Simulation summary

RhV3Hf2 (R-3m, #166), +1% biaxial strain in the (0001) plane
functional: PET-OMAD-S (machine-learned potential)
volume per atom: 15.9 Å³/atom

hübnerite (manganese tungstate)
functional: r2SCAN+rVV10
volume per atom: 11.3 Å³/atom
measured: volume = 11.58 Å³/atom (diffraction)

Hf4Si3Ge (Pmm2)
functional: optB88-vdW
volume per atom: 20.4 Å³/atom

Co3Ga2Al (P4/mmm)
functional: DFT-r2SCAN
volume per atom: 11.5 Å³/atom